cubic Zn$_4$P$_6$N$_{12}$Te (I$\bar{4}$3m), electrons in the conduction band by HSE06+SOC → highest power factor over relaxation time (300 K) 12 ×10¹⁰ W/(m K² s), highest power factor over relaxation time (600 K) 31 ×10¹⁰ W/(m K² s), highest power factor over relaxation time (900 K) 51 ×10¹⁰ W/(m K² s)
Hg3AsS4Br (P63mc), on the r2SCAN structure by evGW0 → computed band gap 2.78 eV [lab value: band gap 2.43 eV (optical absorption)]
monoclinic Ca$_3$Mn$_2$Si$_4$O$_{14}$ (C2/c), T = 300 K by r2SCAN+U → lattice thermal conductivity (a) 2.0 W/(m K), lattice thermal conductivity (b) 2.1 W/(m K), lattice thermal conductivity (c) 1.7 W/(m K)
orthorhombic Ta$_3$W (Immm) by r²SCAN → bulk modulus 227 GPa
monoclinic Zn$_3$V$_2$TeO$_{10}$ (P2$_1$/c) by r²SCAN → elastic constant (C11) 107 GPa, elastic constant (C12) 72.8 GPa, elastic constant (C13) 34.4 GPa, elastic constant (C22) 125 GPa, elastic constant (C23) 56.0 GPa, elastic constant (C33) 95.3 GPa
cubic RbVBr$_6$ (F$\bar{4}$3m), +1.5% uniaxial deformation along [001] by PBEsol → computed smallest direct gap 0.188 eV
a-O$_{63.64}$Zr$_{18.18}$Al$_{18.18}$, Y incorporated on the Zr site (Y$_{\mathrm{Zr}}$), site-averaged by HSE06 (remark: this method missed its lab check; a learned potential made the glass; only 3 of 6 sites gave a value) → vertical level above valence band (charge 0 to -1) 2.38 eV, vertical level below conduction band (charge 0 to -1) 2.94 eV
cubic MgRh$_2$S$_4$ (Fd$\bar{3}$m) by PET-OMat-S (machine-learned potential) → volume 18.7 Å³ per atom